Task: estimate the PBE0 result for orthorhombic InVO4 (indium vanadate) (Cmcm, no. 63).
Answer: a-axis lattice constant 5.718 angstrom, lattice constant b 8.575 angstrom and unit cell dimension c 6.657 angstrom
Experimentally, it has a = 5.758, b = 8.53, c = 6.587 Å (powder X-ray diffraction, on the paper's own axes).

Task: estimate the HSE06 result for rock-salt rubidium chloride (Fm-3m, no. 225).
Answer: a-axis lattice constant 6.659 angstrom
Experiment gives it a = 6.58 Å (rock-salt, 298 K).

Task: estimate the r²SCAN result for monoclinic TiZr4Hf2N7 (Cm, no. 8).
Answer: a-axis lattice constant 5.546 angstrom, lattice constant b 3.202 angstrom and unit cell dimension c 18.35 angstrom

Task: estimate the r²SCAN result for orthorhombic Pd5SrGe2 (Immm, no. 71) (+3.6% biaxial strain in the (001) plane).
Answer: a-axis lattice constant 4.124 angstrom, lattice constant b 7.446 angstrom, unit cell dimension c 9.665 angstrom, crystal density 8.560 g/cm³, ⟨dNN⟩ 2.549 angstrom and minimum first-shell coordination distance d_min of Sr 3.193 angstrom

Task: estimate the r²SCAN result for Ca3Au2AgTl3 (P-62m) (+3% biaxial strain in the (0001) plane).
Answer: a-axis lattice constant 8.380 angstrom, unit cell dimension c 3.718 angstrom, crystal density 9.069 g/cm³, ⟨dNN⟩ 3.053 angstrom, minimum first-shell coordination distance d_min of Ca 3.169 angstrom and maximum first-shell bond length around calcium 3.718 angstrom

Task: estimate the r²SCAN result for hexagonal Ta3S4 (P6_3/m, no. 176).
Answer: a-axis lattice constant 9.655 angstrom, unit cell dimension c 3.335 angstrom, crystal density 8.277 g/cm³, ⟨dNN⟩ 2.477 angstrom and minimum interatomic distance 2.458 angstrom

Task: estimate the r²SCAN result for Sr2O5I (C2).
Answer: a-axis lattice constant 10.82 angstrom, lattice constant b 4.815 angstrom, crystal density 4.324 g/cm³ and β (conventional cell) 123.4 °

Q: What does r2SCAN+D3(BJ) give for Ta5S8 (C2/m) (at 4.5 GPa)?
A: The a-axis lattice constant is 24.75 angstrom, the lattice constant b is 3.220 angstrom, the unit cell dimension c is 5.679 angstrom, the crystal density is 8.723 g/cm³, the ⟨dNN⟩ is 2.430 angstrom and the minimum first-shell coordination distance d_min of S is 2.404 angstrom.

Task: estimate the B3LYP result for cubic BaSrTi2O6 (BST50) (Fm-3m, no. 225).
Answer: a-axis lattice constant 7.950 angstrom

Task: estimate the PBEsol result for tetragonal SnBa2GeO6 (P4/mmm, no. 123) (-1.2% biaxial strain in the (001) plane).
Answer: a-axis lattice constant 3.989 angstrom, unit cell dimension c 8.073 angstrom, crystal density 7.263 g/cm³, ⟨dNN⟩ 2.122 angstrom, minimum first-shell coordination distance d_min of Ba 2.773 angstrom and maximum first-shell bond length around barium 2.903 angstrom

Task: estimate the HSE06+D3 result for triclinic C7H6ClN3O4S2 (P1, no. 1) (+1% biaxial strain in the (001) plane).
Answer: a-axis lattice constant 4.917 angstrom, lattice constant b 6.422 angstrom, unit cell dimension c 8.845 angstrom, crystal density 1.862 g/cm³, ⟨dNN⟩ 1.245 angstrom and minimum first-shell coordination distance d_min of O 1.419 angstrom
Measurements on C7H6ClN3O4S2 (P1) find a = 4.875, b = 6.401, c = 8.98 Å (single crystal, 293 K, single-crystal X-ray diffraction, on the paper's own axes).

Task: estimate the PBEsol result for a (11-20) film of FrLuS2 (about 8 Å thick (on the ordered crystal's own axes)).
Answer: a-axis lattice constant 6.873 angstrom, lattice constant b 8.370 angstrom, ⟨dNN⟩ 2.794 angstrom and z_max − z_min of the atomic positions 6.998 angstrom

Q: What does r²SCAN give for cubic SnInCu (F-43m, no. 216)?
A: The a-axis lattice constant is 6.349 angstrom, the crystal density is 7.711 g/cm³ and the ⟨dNN⟩ is 2.749 angstrom.

Q: What does r²SCAN give for orthorhombic SiO2 (silica) (P2_12_12_1, no. 19) (+2% biaxial strain in the (010) plane)?
A: The a-axis lattice constant is 7.068 angstrom, the lattice constant b is 7.194 angstrom, the unit cell dimension c is 7.084 angstrom, the crystal density is 2.216 g/cm³, the ⟨dNN⟩ is 1.612 angstrom and the minimum first-shell coordination distance d_min of Si is 1.612 angstrom.
As measured, unstrained SiO2 (amorphous, quartz glass) has a density of 2.21 g/cm³ (293 K).

Task: estimate the HSE06 result for tetragonal Cd4SbAsI2 (I-4, no. 82).
Answer: a-axis lattice constant 6.602 angstrom, unit cell dimension c 13.38 angstrom, crystal density 5.125 g/cm³ and ⟨dNN⟩ 2.734 angstrom

Q: What does PBEsol give for tetragonal MnMgSe2 (P4/mmm, no. 123) (at 2.5 GPa) (remark: not the ground state)?
A: The a-axis lattice constant is 3.744 angstrom, the unit cell dimension c is 15.99 angstrom, the crystal density is 5.270 g/cm³, the ⟨dNN⟩ is 2.631 angstrom, the minimum first-shell coordination distance d_min of Mn is 2.611 angstrom and the maximum first-shell bond length around manganese is 2.653 angstrom.

Q: What does revPBE+D3 give for orthorhombic TiB (titanium monoboride) (Pnma, no. 62)?
A: The a-axis lattice constant is 6.005 angstrom, the lattice constant b is 3.003 angstrom and the unit cell dimension c is 4.479 angstrom.
As measured, it has a = 6.14, c = 4.57 Å (polycrystal, Debye-Scherrer X-ray powder diffraction, on the paper's own axes).

Task: estimate the BEEF-vdW result for cubic Cu (copper) (Fm-3m, no. 225).
Answer: a-axis lattice constant 3.670 angstrom
Experimentally, Cu (Fm-3m) has a = 3.61 Å (cubic).

Task: estimate the PBEsol result for Zr incorporated on the Hf sublattice (ZrHf) (site 2 of 2) in orthorhombic NbHf2TiO8 (Pmm2, no. 25) (1 in 4).
Answer: a-axis lattice constant 3.891 angstrom, lattice constant b 3.994 angstrom, unit cell dimension c 9.910 angstrom, avg. dopant–NN distance (6 neighbors) 2.092 angstrom and per-atom volume change ΔV/V0 0.252 %

Q: What does r²SCAN give for Mg4LaY (F-43m)?
A: The a-axis lattice constant is 8.670 angstrom, the crystal density is 3.313 g/cm³, the ⟨dNN⟩ is 3.236 angstrom, the minimum first-shell coordination distance d_min of Mg is 3.058 angstrom and the maximum first-shell bond length around magnesium is 3.073 angstrom.

Q: What does rVV10 give for forsterite (magnesium orthosilicate) (Pnma, no. 62)?
A: The a-axis lattice constant is 10.283 angstrom, the lattice constant b is 6.034 angstrom and the unit cell dimension c is 4.805 angstrom.
In experiments on it, a = 10.19, b = 5.978, c = 4.753 Å (diffraction, on the paper's own axes).

Q: What does revPBE give for rock-salt tantalum nitride?
A: The a-axis lattice constant is 4.432 angstrom.
Experimentally, TaN (Fm-3m) has a = 4.336 Å (δ, NaCl type, 298 K).

Q: What does vdW-DF-cx give for hexagonal AlSc2 (P6_3/mmc, no. 194)?
A: The a-axis lattice constant is 4.861 angstrom and the unit cell dimension c is 6.098 angstrom.
When AlSc2 (P63/mmc) is measured, a = 4.888, c = 6.166 Å (Ni2In type, powder, X-ray diffraction).

Task: estimate the RPBE result for cotunnite-type CaH2 (Pnma).
Answer: a-axis lattice constant 5.997 angstrom, lattice constant b 3.626 angstrom and unit cell dimension c 6.855 angstrom
Experiment gives it a = 5.97, b = 3.602, c = 6.834 Å (150 K, diffraction, on the paper's own axes).